Computed values

- tetragonal Zr3GeO8 (001)/rhombohedral antimony triiodide (10-11) interface: r2SCAN+rVV10 interface separation energy 0.41 J/m², d_min (film–substrate) 2.04 Å, interface dipole potential step ΔV -0.27 eV
- KOsH2Br8 (P-1): r2SCAN+rVV10 shifted to the HSE06 gap real part of the refractive index at 589 nm with the electric field 24° off the a axis 2.32, n (λ = 589 nm, E at 36° to b) 2.26, index of refraction at 589 nm almost perpendicular to the ab-plane 2.47
- KCoCrF6 (P-1): r2SCAN+U energy above the convex hull 24 meV/atom, ρ 3.19 g/cc
- Sc3SBr4Cl3 (P3m1): r2SCAN+rVV10 calculated minimum direct band gap 2.95 eV
- ScCo4Sn2Ge4(001) (I-42m), 8.3 Å film: hybrid DFT (HSE06) calculated E_gap 0.00 eV
- Ca2ZrS4(111) (Pbam), top layer 2 S, then Ca: DFT (r2SCAN) surface energy σ 0.59 J/m²
- C17H12FN3OS2 (P-1): r2SCAN+rVV10 shifted to the HSE06 gap refractive index extrapolated to infinite wavelength 1.88, optical dielectric constant 3.54, index of refraction at 589 nm 1.95, static electronic birefringence 0.286, Δn at 589 nm 0.348, Abbe number Vd 17
- CaCO3 (Cmcm): DFT (r2SCAN) ΔHf -2.33 eV atom⁻¹; vs observed: CaCO3 (R-3c): formation enthalpy = -1207.6 kJ/mol, or -2.5032 eV/atom (298 K)
- Y3Fe8Ni (R-3m): DFT (r2SCAN) (ρλ)_max (worst transport axis) 25.2 ×10⁻¹⁶ Ω m², spin polarisation of the current 24 %
- LiO (P42/mnm), at 3 GPa: DFT (LDA) (remark: without LO-TO splitting) maximum zone-center phonon frequency (no LO-TO splitting) 909 cm^-1; vs observed: LiO (P63/mmc) at ambient pressure: highest zone-centre phonon = 790 cm⁻¹ (powder, Raman)
- Sr2CuO2(CO3) (I-42m): DFT (r2SCAN) energy above the convex hull 31 meV/atom, cohesive energy per atom 5.46 eV atom⁻¹, ρ 4.79 g/cc
- amorphous Si54Ge27Al19 oxide: r2SCAN+rVV10 (remark: a learned potential made the glass; the cells have voids) average Born dynamical charge of aluminum 2.66 e, average Born dynamical charge of germanium 3.18 e, average Born dynamical charge of oxygen -1.63 e, average Born dynamical charge of silicon 3.23 e
- tetragonal hafnium oxide (100) grown on cubic ScAuSn (110): r2SCAN+rVV10 with HSE06 band edges VBM of HfO2 relative to ScAuSn -4.15 eV, CBM of HfO2 relative to ScAuSn 2.00 eV
- AlSiSe3 (P-31m), Sb(Se) defect: r2SCAN+rVV10 with HSE06 band edges number of unpaired electrons (q = +1) 0.00, number of unpaired electrons (q = 0) 1, number of unpaired electrons (q = -1) 0.00
- Ti2P2O9 (P21/c): MACE-MPA-0 (machine-learned potential) volume 16.2 Å³ per atom; vs observed: Ti2P2O9 (P-1): volume = 14.88 Å³/atom (diffraction)
- ML tin monoxide/cobalt (10-10) interface: r2SCAN+rVV10 (remark: the sheet didn't stay whole) unrelaxed work of separation W_sep 1.655 J/m², interface distance d 2.141 Å, contact work function 4.832 eV, vacuum level change (sheet-covered minus bare surface) -0.860 eV